* K2LiTmCl6 in P21/c: r2SCAN+rVV10 mean electron effective mass 5.50 electron masses
* Mg5Rh6Sn in Cmmm: r2SCAN meta-GGA mean Bader basin volume (Mg) 5.1 Å³, mean Bader basin volume (Rh) 23.1 Å³, mean Bader basin volume (Sn) 15.9 Å³
* Ni4RhCu4 in I4/mmm: r2SCAN meta-GGA interband ε2 (0.5 eV) 96, interband ε2 (0.75 eV) 61, interband ε2 (1 eV) 43, interband ε2 (1.25 eV) 33, interband ε2 (1.5 eV) 26, interband ε2 (2 eV) 16
* SnPO3F in P21/c: r2SCAN and r2SCAN+rVV10 electronic permittivity 3.11, ionic permittivity 5.28, refractive index 1.76, birefringence 0.067, reflectance below the gap 0.076, electronic polarisability 8.57 Å³ per formula unit
* NH4B3O5 in C2/c: r2SCAN meta-GGA rms displacement at 298 K (B, a) 0.077 Å, rms displacement at 298 K (B, b) 0.068 Å, rms displacement at 298 K (B, c) 0.074 Å, rms displacement at 298 K (O, a) 0.086 Å, rms displacement at 298 K (O, b) 0.077 Å, rms displacement at 298 K (O, c) 0.086 Å
* LaY2InC in P4/mmm: r2SCAN meta-GGA resistivity times mean free path along worst axis 164 ×10⁻¹⁶ Ω m²
* Sc2MgRh4Ga in P4/mmm: r2SCAN meta-GGA (remark: metallic, and in good metals electrons carry most of the heat) electronic thermal conductivity by Wiedemann Franz at 300 K 93 W/(m K), bulk over shear modulus 2.12, longitudinal sound speed 5.63 km/s, transverse sound speed 3.03 km/s, mean sound speed 3.38 km/s, Debye temperature 407 K, minimum lattice thermal conductivity 1.1 W/(m K)
* Sc2Nb4Ga3C3 in C2/c: r2SCAN meta-GGA resistivity times mean free path along worst axis 31.9 ×10⁻¹⁶ Ω m²
* La2Ru3Al in P63/mmc: r2SCAN meta-GGA colour CIELAB (L*) 83, colour CIELAB (a*) -1, colour CIELAB (b*) 4, colour CIELAB (C*) 4
* amorphous Hf63Ti19Al18 oxide: r2SCAN+rVV10 (remark: a learned potential made the glass) Cahill-Pohl minimum thermal conductivity at 300 K 0.99 W/(m K), Cahill-Pohl minimum thermal conductivity at high temperature 1.1 W/(m K), longitudinal speed of sound 5.13 km/s, transverse speed of sound 2.61 km/s
* WCo4Pt in F-43m: MACE-MPA-0 (machine-learned potential) (remark: without LO-TO splitting) highest zone-center phonon frequency 286 cm⁻¹
* SrMg5O6 in C2/m: r2SCAN meta-GGA mean electron effective mass 0.35 electron masses
* Li6NBr2Cl in I4/m: r2SCAN meta-GGA field gradient Vzz (N) -0.64 ×10²¹ V/m², field gradient's asymmetry (N) 0.00, quadrupole coupling size (N) 0.316 MHz, highest NQR line (N) 0.237 MHz, field gradient Vzz (Br) 4.64 ×10²¹ V/m², field gradient's asymmetry (Br) 0.00
* LiAc2NpS6 in P21/c: r2SCAN meta-GGA energy above hull 66 meV/atom, cohesive energy 5.12 eV/atom, density 5.98 g/cm³, formation energy with spin-orbit coupling -2.056 eV/atom
* Ba5Ga2Al3Pb in P-6m2: r2SCAN meta-GGA electrons per atom (filled shells, Al 3p) 2.5, band centre from the Fermi level (filled shells, Al 3p) -2.51 eV, electrons per atom (filled shells, Pb 6s) 1.8, band centre from the Fermi level (filled shells, Pb 6s) -7.66 eV, electrons per atom (filled shells, Pb 6p) 4.3, band centre from the Fermi level (filled shells, Pb 6p) -0.83 eV
* downeyite (SeO2): r2SCAN+rVV10 bulk modulus 31 GPa
* AgAuP3 in C2/m: r2SCAN + SOC (remark: The undoped crystal's own electrons and holes change the coefficient by 10 μV/K or more up to 10¹⁸ per cm³ at 300 K, up to 10¹⁹ at 600 K and up to 10²⁰ at 900 K, and the second set's often at heavier doping and lower temperature too. Those values, of which some even have their sign reversed, hang on the gap, and on giving electrons and holes the same relaxation time. r2SCAN usually makes a gap too narrow. HSE06 gives these bands a gap of 0.56 eV) undoped Seebeck coefficient (best conducting, 300 K) -285 μV/K, undoped Seebeck coefficient (best conducting, 600 K) -195 μV/K, undoped Seebeck coefficient (best conducting, 900 K) -170 μV/K, undoped Seebeck coefficient (second, 300 K) 11 μV/K, undoped Seebeck coefficient (second, 600 K) 35 μV/K, undoped Seebeck coefficient (second, 900 K) 43 μV/K
* CaMg2Bi2 in P-3m1: r2SCAN meta-GGA volume 30.1 Å³ per atom [observed: volume 29.76 Å³/atom (diffraction)]
* Pd3PtAu4 in I4/mmm: r2SCAN meta-GGA bulk modulus 179 GPa
* hexagonal La(0001)/MnF2(100) interface: r2SCAN+rVV10 (remark: this method failed a lab check: work of separation) work of separation 1.07 J/m²
* CuZnRhF6 in P42nm: r2SCAN meta-GGA shear modulus 25.5 GPa, Young's modulus 71.1 GPa, Poisson ratio 0.39, density 5.31 g/cm³, hydrostatic bulk modulus 108 GPa, universal anisotropy index 2.4
* YMgAlSe4 in Imma, Be on the Al site (Be_Al): r2SCAN+rVV10 with HSE06 band edges zero phonon line (electron capture at charge 0) 1.05 eV, relaxation energy (electron capture at charge 0) 0.46 eV, mean phonon energy (electron capture at charge 0) 29 meV, lower bound on the Huang Rhys factor (electron capture at charge 0) 16.0, classical barrier to nonradiative capture (electron capture at charge 0) 0.18 eV, emission peak if radiative (electron capture at charge 0) 0.58 eV
* layered LiRhO2: r2SCAN meta-GGA field gradient Vzz (O) -3.51 ×10²¹ V/m², field gradient's asymmetry (O) 0.00, quadrupole coupling size (O) 2.17 MHz, highest NQR line (O) 0.651 MHz
* IrNi6Cu5 in Immm: DFT (PBEsol) density of states within about 0.4 eV of the Fermi level 1.251 states/eV per atom, spin polarisation near the Fermi level -13.10 %, largest spin moment on one atom 0.214 μB
* cubic CuI(100)/CdSnAs2(100) heterointerface, fit 2: r2SCAN+rVV10 (remark: not checked against measurements) valence offset (film less substrate) -0.04 eV, conduction offset (film less substrate) 1.49 eV
* CdGa2SiO6 in C2/c: r2SCAN + SOC valence spin splitting 0.00 meV, valence spin splitting coefficient α 0.00 eV Å, conduction spin splitting 0.00 meV, conduction spin splitting coefficient α 0.00 eV Å
* Hf3Zr3MnTe2 in P-62m: r2SCAN + SOC orbital moments (spins along a, Zr) -0.001 μB
* Zn2SiO4 in Cmmm: HSE06 hybrid DFT formation energy -1.94 eV per atom [observed: Zn2SiO4 (R-3): formation enthalpy -1643 kJ/mol (298 K, Kubaschewski's thermochemical tables)]
* YAB (YAl3(BO3)4) in R32, 600 K: r2SCAN meta-GGA lattice thermal conductivity (a) 5.2 W/(m K), lattice thermal conductivity (b) 5.2 W/(m K), lattice thermal conductivity (c) 5.0 W/(m K)
* Cu3Mn(SeO3)4 in P-1: r2SCAN+U elastic constant (C44) 48.5 GPa, elastic constant (C55) 52.0 GPa, elastic constant (C66) 27.2 GPa, elastic constant (C14) 0.0 GPa, elastic constant (C15) 4.2 GPa, elastic constant (C16) 3.3 GPa
* HgSn3SbP in P21/m: r2SCAN+rVV10, from the optical spectrum plasma energy of the free electrons 3.70 eV
* InSnSe3 in P-1, conduction electrons: HSE06 + SOC Seebeck coefficient at 600 K (doping 1e+18 per cm³) 4 μV/K, Seebeck coefficient at 600 K (doping 1e+19 per cm³) 4 μV/K, Seebeck coefficient at 600 K (doping 1e+20 per cm³) 4 μV/K, Seebeck coefficient at 600 K (doping 1e+21 per cm³) -4 μV/K